DFT results

Within PBEsol, Sc$_{2}$ZrPd [P4/mmm] is found to have a volume of 20.0 Å³/atom.
Sc$_{4}$HfAl$_{2}$ [R-3m] was studied in PBEsol, where its volume equals 20.8 Å³/atom.
Within r2SCAN+rVV10, Sn2Ge2Sb5 [P3m1] is found to have a volume of 29.7 Å³/atom.
Ti2IrPdGa2 [P-6m2] was studied in r2SCAN, where its volume equals 15.0 Å³/atom.
ordered Hf$_{0.5}$Ti$_{0.5}$Au [C2/m] was studied in HISS, where its volume equals 18.3 Å³/atom.
Within r2SCAN, TaAlSi [Fdd2] is found to have a volume of 15.3 Å³/atom.
Within PET-OMat-S+D3(BJ) (machine-learned potential), tellurite (TeO$_{2}$) (under uniaxial strain of +1.6% in the [001] direction) is found to have a volume of 15.3 Å³/atom. When unstrained TeO2 (Pbca) is measured, the volume is 15.36 Å³/atom (diffraction).
Rb$_{2}$MnNp$_{2}$S$_{6}$ [C2/m] was studied in r2SCAN+rVV10, where its volume equals 28.3 Å³/atom.
Within HSE06, CaAgCdSi$_{2}$ [I-4m2] is found to have a volume of 20.3 Å³/atom.
Within r2SCAN+rVV10, Rb$_{4}$GaCl$_{5}$ [I4] is found to have a volume of 33.2 Å³/atom.
Within r2SCAN, RbNbO$_{3}$ [R-3c] is found to have a volume of 16.3 Å³/atom. When RbNbO3 (P-1) is measured, the volume is 17.27 Å³/atom (diffraction).
Within r2SCAN, NaRhCl$_{6}$ [R-3] is found to have a volume of 23.2 Å³/atom.
HgAlSBr [P3m1] was studied in optB88-vdW, where its volume equals 27.8 Å³/atom.
C6H2PO2F5 [P21] was studied in r2SCAN+rVV10, where its volume equals 11.5 Å³/atom.
Y$_{3}$CuZn$_{2}$ [P-3m1] was studied in HSE06, where its volume equals 22.6 Å³/atom.
TlHf9TaO21 [P-1] was studied in r2SCAN, where its volume equals 12.2 Å³/atom.
C$_{18}$H$_{12}$ClN$_{2}$O$_{2}$Rh [P-1] was studied in r2SCAN+rVV10, where its volume equals 11.2 Å³/atom.
Within r2SCAN, VSn$_{2}$ [Fddd] is found to have a volume of 20.7 Å³/atom. Experiment gives VSn2 (Fddd) a volume of 20.24 Å³/atom (diffraction).
CdBeSSe [P-4m2] was studied in PBEsol, where its volume equals 20.4 Å³/atom.
ZrTaAg [P4/nmm] was studied in PBEsol, where its volume equals 18.7 Å³/atom.
A configurationally random alloy of SrHf$_{0.75}$Zr$_{0.25}$O$_{3}$ [I4/mcm] was studied in r2SCAN (remark: The cell didn't keep the structure that is given, since the atoms of one kind of site moved 0.34 Å together, so its values are those of a distorted form), where its volume equals 13.7 Å³/atom.
Within r2SCAN, Mn$_{2}$FeGe [Cmcm] is found to have a volume of 12.9 Å³/atom.
Cs2Pd(NO3)4 [P21/c] was studied in r2SCAN, where its volume equals 17.5 Å³/atom.
LaAcIn2Se4 [P2/m] was studied in r2SCAN+rVV10, where its volume equals 32.4 Å³/atom.
Sr$_{2}$TcO$_{3}$N [Cmcm] was studied in r2SCAN, where its volume equals 13.8 Å³/atom.
Within HSE06, PbO2 [I41/amd] (+3% biaxial strain in the (100) plane) is found to have a volume of 16.2 Å³/atom. In experiments on unstrained PbO2 (P42/mnm), the volume is 13.87 Å³/atom (diffraction).
Within revPBE+D3, CuAl2-type Mn$_{2}$B is found to have a volume of 8.6 Å³/atom. As measured, Mn2B (I4/mcm) has a volume of 9.29 Å³/atom (diffraction).
YRh [P6$_{3}$/mmc] was studied in r2SCAN, where its volume equals 22.1 Å³/atom. Measurements on YRh (Pm-3m) find a volume of 19.77 Å³/atom (diffraction).
Within r2SCAN, Bi$_{5}$Ir$_{2}$O$_{12}$ [C2/m] is found to have a volume of 14.5 Å³/atom.
Within r2SCAN+U, Ca$_{2}$TbUO$_{6}$ [R3] is found to have a volume of 14.8 Å³/atom.
Au$_{2}$BiAs [R-3m] was studied in r2SCAN, where its volume equals 22.2 Å³/atom.
Within MACE-MPA-0 (machine-learned potential), Cs3FeO4 [I4/mmm] is found to have a volume of 23.1 Å³/atom.